| Formula | Space group | System | Theory | Remark | Result | experiment |
|---|---|---|---|---|---|---|
| ordered Ba$_{0.5}$Sr$_{0.5}$CaNCl | R3m, rhombohedral | substitutional Se on the Cl site (next to 3 Ca and 3 Sr), 1 out of 8 | PBE | - | substitution energy 1.83 eV | - |
| InBNP | R3m, rhombohedral | - | PET-OMAD-S (machine-learned potential) | without LO-TO splitting | top optical phonon 923 cm-1 | - |
| Zn$_2$GaTe$_2$Cl$_3$ | C2, monoclinic | - | r2SCAN+rVV10 | - | Fröhlich coupling α of the electrons 1.24; binding of the electrons' large polaron 32.9 meV; mean energy of the longitudinal polar phonons 26 meV; static permittivity behind the polarons 7.3 | - |
| IrPt | P$\bar{6}$m2, hexagonal | - | PBEsol | - | density of states within about 0.2 eV of the Fermi level 1.673 states/eV per atom; mean Fermi velocity 3.384 10⁵ m/s; Drude plasma energy (mean over directions) 7.177 eV; Drude plasma energy (in the basal plane) 7.192 eV; Drude plasma energy (along c) 7.149 eV; resistivity times mean free path, ρλ (mean over directions) 4.594 10⁻¹⁶ Ω m² | - |
| LiRhBe | P4/nmm, tetragonal | - | r2SCAN | - | calculated band gap 0.00 eV | - |
| TlAlF$_4$ | I$\bar{4}$2m, tetragonal | - | PBE | - | volume 21.2 Å³/atom | TlAlF4 (P4/mmm): volume = 14.23 Å³/atom (diffraction) |
| LaBiTe | P4/nmm, tetragonal | - | r2SCAN | - | net moment 0.00 μB/atom | - |
| NaNbWB6 | R3m | - | r2SCAN | - | phonon-limited resistivity at 300 K 16.0 μΩ cm | - |
| ordered Rb$_{0.5}$K$_{1.5}$PdC$_2$ | P3m1, trigonal | - | a learned potential, at 300 K with vibrations, on a structure that the potential relaxed and DFT didn't | - | volume at 300 K with vibrations by a learned potential 24.53 Å³ per atom | - |
| wurtzite SiC | - | +4.5% biaxial strain parallel to (10$\bar{1}$0) | GFN1-xTB (tight binding) | - | energy relative to the unstrained cell 61.09 meV/atom; mean in-plane stress, positive in tension 18.01 GPa | - |
| NbWS$_2$Se$_2$ | Cm, monoclinic | 2D sheet, 1 monolayer | PBE+D3(BJ) | - | cleavage energy 0.61 J/m2 | - |
| RuRhIn$_2$ | Fm$\bar{3}$m, cubic | spin polarization neglected | r2SCAN | - | density 10.99 g/cm³; cohesive energy 4.42 eV/atom; states at Fermi level 0.31 per eV per atom | - |
| ScNi$_4$Sn | F$\bar{4}$3m, cubic | - | PBE | - | energy of formation -0.41 eV/atom | - |
| ordered AlAs$_{0.5}$P$_{0.5}$ | P$\bar{4}$m2, tetragonal | - | PBE | - | volume 22.2 Å³/atom | - |
| CsC8P | C2/m | - | r2SCAN | - | energy of formation -0.05 eV/atom | - |
| MgRh$_6$P$_4$ | P$\bar{6}$m2, hexagonal | - | r2SCAN | - | bulk modulus 222 GPa | - |
| In2GaSeS3 | P3m1 | - | rev-vdW-DF2 | - | volume 25.2 Å³/atom | - |
| MoCo$_2$Si | Fm$\bar{3}$m, cubic | at the lattice parameters of CrCo$_2$Si | PBEsol | - | density of states within about 0.2 eV of the Fermi level 1.535 states/eV per atom; mean Fermi velocity 1.905 10⁵ m/s; spin polarisation near the Fermi level -40.94 %; largest spin moment on one atom 0.580 μB | - |
| VNbCP | R3m, rhombohedral | - | PBEsol | - | elastic constant C13 181.6 GPa; elastic constant C33 342.3 GPa; elastic constant C44 129.9 GPa; Drude plasma energy (mean over directions) 4.240 eV; Drude plasma energy (in the basal plane) 4.621 eV; Drude plasma energy (along c) 3.351 eV | - |
| TaWCo$_6$ | P$\bar{6}$m2, hexagonal | - | r2SCAN | - | energy of formation 0.02 eV/atom | - |
| La$_3$TiAs$_5$ | P6$_3$/mcm, hexagonal | - | PBE | - | net moment 0.00 μB/atom | - |
| SnBrF | P4/nmm, tetragonal | - | r2SCAN+rVV10 | - | density 5.66 g/cm³; energy above competing phases 37 meV/atom; cohesive energy 3.56 eV/atom | - |
| LaCoAlCmO$_6$ | Pm, monoclinic | - | r2SCAN+U | - | density 8.69 g/cm³; energy above competing phases 22 meV/atom | - |
| rutile-type SiO$_2$ | - | uniaxial strain ∥ [110]: -3.6% | GLLB-SC | - | hole mass (harmonic mean over directions) 1.351 m_e | - |
| Th$_4$Si$_3$Te$_2$ | R$\bar{3}$m, rhombohedral | - | r2SCAN | - | bulk modulus 84 GPa | - |
| LuMn$_2$Sb$_2$ | P$\bar{3}$m1, trigonal | - | PET-OMat-S (machine-learned potential) | - | elastic constant C11 85.49 GPa; elastic constant C12 58.82 GPa; elastic constant C13 10.41 GPa; elastic constant C33 47.72 GPa; elastic constant C44 0.10 GPa | - |
| Sr$_2$NiO$_3$ | Cmcm, orthorhombic | - | r2SCAN | - | density 4.70 g/cm³; energy above competing phases 259 meV/atom; cohesive energy 4.93 eV/atom | - |
| B11 TiAu | P4/nmm, tetragonal | - | r2SCAN | - | density of states within about 0.2 eV of the Fermi level 0.491 states/eV per atom; mean Fermi velocity 4.237 10⁵ m/s; Drude plasma energy (mean over directions) 4.084 eV; Drude plasma energy (in the basal plane) 4.524 eV; Drude plasma energy (along c) 3.018 eV; resistivity times mean free path, ρλ (mean over directions) 13.98 10⁻¹⁶ Ω m² | - |
| Na$_2$MoO$_4$ | C2/c, monoclinic | - | r2SCAN | - | density 3.58 g/cm³; cohesive energy 4.95 eV/atom | Na2MoO4 (Fd-3m): density = 3.5 g/cm³ |
| BaGaSiH | Cm, monoclinic | - | LDA | - | volume 19.4 Å³/atom | BaGaSiH (P3m1): volume = 21.11 Å³/atom (diffraction) |
| hexagonal elpasolite Cs$_2$NaAlF$_6$ | - | - | r2SCAN | - | static permittivity 6.1 | - |
| CuBiO$_3$ | R$\bar{3}$c, rhombohedral | - | MACE-MPA-0 (machine-learned potential) | - | bulk modulus 78 GPa | - |